Simulation summary

At the r²SCAN+rVV10 level, Sc3I5Br (space group P3m1) shows a density of 4.87 g/cm³, a cohesive energy of 3.73 eV/atom and a states at Fermi level of 0.64 per eV per atom.

According to DFT-HSE06, orthorhombic LaPS (space group Pnma) has a density of 4.96 g/cm³.

At the r²SCAN+rVV10 level, tetragonal MgCoGe (space group P4/nmm) shows a density of 5.74 g/cm³, a cohesive energy of 3.84 eV/atom and a states at Fermi level of 0.41 per eV per atom.

At the DFT-r2SCAN level, orthorhombic ThScPd (space group Pnma) shows a density of 8.81 g/cm³, an energy above competing phases of 72 meV/atom, a cohesive energy of 5.22 eV/atom and a states at Fermi level of 1.05 per eV per atom.

At the DFT-PBE level, hexagonal LaPt₃Be₂ (space group P6/mmm) shows a density of 12.96 g/cm³, an energy above competing phases of -77 meV/atom, a cohesive energy of 5.67 eV/atom and a states at Fermi level of 0.34 per eV per atom.

At the DFT-r2SCAN level, tetragonal KBaNbO₄ (space group I4mm) shows a density of 5.06 g/cm³ and a cohesive energy of 5.83 eV/atom.

According to DFT-r2SCAN, tetragonal Mg₄Pt₃ (space group P4/mmm) has a density of 9.31 g/cm³, an energy above competing phases of 52 meV/atom, a cohesive energy of 4.20 eV/atom and a states at Fermi level of 0.30 per eV per atom.

According to DFT-r2SCAN, Na2CuH4 (space group I4/mmm) has a density of 2.65 g/cm³, a cohesive energy of 2.30 eV/atom and a states at Fermi level of 0.179 per eV per atom.

According to r²SCAN+U, monoclinic Co₂VO₄ (space group Cm) has a density of 5.23 g/cm³ and an energy above competing phases of 54 meV/atom.

At the r²SCAN+rVV10 level, RbCdSb (space group P-6m2) shows a density of 4.80 g/cm³, an energy above competing phases of 27 meV/atom and a cohesive energy of 2.13 eV/atom.

At the r²SCAN+rVV10 level, triclinic Y₃NCl₆ (space group P-1) shows a density of 3.44 g/cm³, an energy above competing phases of 27 meV/atom and a cohesive energy of 5.14 eV/atom.

At the DFT-r2SCAN level, triclinic LiNb₃Br₄ (space group P-1) shows a density of 5.34 g/cm³, an energy above competing phases of 293 meV/atom and a cohesive energy of 4.00 eV/atom.

According to r²SCAN+rVV10, monoclinic VO₂F (space group Cc) (nonmagnetic calculation) has a density of 3.65 g/cm³ and a cohesive energy of 5.50 eV/atom.

According to r²SCAN+rVV10, orthorhombic Y₃Th₃O₄Te₁₀ (space group Amm2) (nonmagnetic calculation) has a density of 7.75 g/cm³, a cohesive energy of 5.54 eV/atom and a states at Fermi level of 0.347 per eV per atom.

According to DFT-r2SCAN, cubic Mn₂GaN₄ (space group Fd-3m) has a density of 5.71 g/cm³, an energy above competing phases of 154 meV/atom, a cohesive energy of 4.44 eV/atom and a states at Fermi level of 0.06 per eV per atom.

At the r²SCAN+D4 level, triclinic AsO₂Cl₃ (space group P-1) shows a density of 2.70 g/cm³ and an energy above competing phases of 172 meV/atom.

According to DFT-r2SCAN, orthorhombic CsNiTe (space group Pnma) has a density of 5.20 g/cm³ and a cohesive energy of 3.16 eV/atom.

At the DFT-r2SCAN level, hexagonal KScO₂ (space group P6₃/mmc) shows a density of 3.54 g/cm³, an energy above competing phases of -108 meV/atom and a cohesive energy of 5.66 eV/atom. In experiments on KScO2 (α-NaFeO2 type, R-3m), the density is 3.46 g/cm³ (powder).

According to r²SCAN+D4, SeOCl2 (space group P21) has a density of 2.64 g/cm³ and an energy above competing phases of 15 meV/atom.

At the DFT-r2SCAN level, tetragonal CsClF₂ (space group P4/mmm) shows a density of 3.36 g/cm³, an energy above competing phases of 48 meV/atom and a cohesive energy of 2.74 eV/atom.

At the r²SCAN+rVV10 level, antifluorite Rb₂O shows a density of 4.13 g/cm³, an energy above competing phases of -151 meV/atom and a cohesive energy of 2.61 eV/atom. When it is measured, the density is 4.05 g/cm³ (fluorite, X-ray) and the cohesive energy is 179.8 kcal/mol.

According to rev-vdW-DF2, tetragonal KClO₄ (space group I4₁/a) has a density of 2.56 g/cm³. As measured, KClO4 (rhombic, Pnma) has a density of 2.52 g/cm³ (283 K).

At the DFT-r2SCAN level, monoclinic LiCuS₄ (space group P2₁/c) shows a density of 3.26 g/cm³, an energy above competing phases of 71 meV/atom, a cohesive energy of 3.29 eV/atom and a states at Fermi level of 0.63 per eV per atom.

According to r²SCAN+rVV10, K2B4O7 (space group P-1) has a density of 2.37 g/cm³, an energy above competing phases of 25 meV/atom and a cohesive energy of 6.19 eV/atom.

According to DFT-r2SCAN, cubic MgNi₃B (space group Pm-3m) has a density of 6.26 g/cm³, a cohesive energy of 4.60 eV/atom and a states at Fermi level of 0.632 per eV per atom.

At the DFT-r2SCAN level, tetragonal Sm₂MgCu₂ (space group P4/mbm) shows a density of 6.70 g/cm³ and a states at Fermi level of 0.87 per eV per atom.

According to DFT-r2SCAN, monoclinic Ag₂NiO₂ (space group C2/m) has a density of 8.53 g/cm³, an energy above competing phases of 34 meV/atom, a cohesive energy of 3.82 eV/atom and a states at Fermi level of 0.32 per eV per atom.

At the DFT-r2SCAN level, orthorhombic ThCr₂B₆ (space group Immm) shows a density of 7.84 g/cm³, an energy above competing phases of -5 meV/atom, a cohesive energy of 6.12 eV/atom and a states at Fermi level of 0.29 per eV per atom.

According to DFT-r2SCAN, rhombohedral CuCo₂O₄ (space group R3m) has a density of 6.18 g/cm³, an energy above competing phases of 45 meV/atom, a cohesive energy of 4.67 eV/atom and a states at Fermi level of 0.41 per eV per atom.

According to DFT-PBEsol, rocksalt ScN (space group Fm-3m) has a density of 4.377 g/cm³, a mean distance to the nearest neighbour of 2.236 Å, a lattice constant a of 4.473 Å and a mean distance from the Sc site to its 6 nearest neighbours of 2.236 Å. As measured, it has a density of 4.21 g/cm³ (cubic, theoretical density) and a = 4.44 Å (diffraction).

At the DFT-r2SCAN level, hexagonal HfN (space group P6₃/mmc) shows a density of 13.32 g/cm³ and a states at Fermi level of 0.298 per eV per atom. Experimentally, HfN (cubic, Fm-3m) has a density of 13.9 g/cm³.

According to DFT-r2SCAN, orthorhombic Ni₃B (space group Pnma) has a density of 8.48 g/cm³, an energy above competing phases of -13 meV/atom, a cohesive energy of 5.28 eV/atom and a states at Fermi level of 0.65 per eV per atom. In the lab, it shows a density of 8.17 g/cm³ (298 K).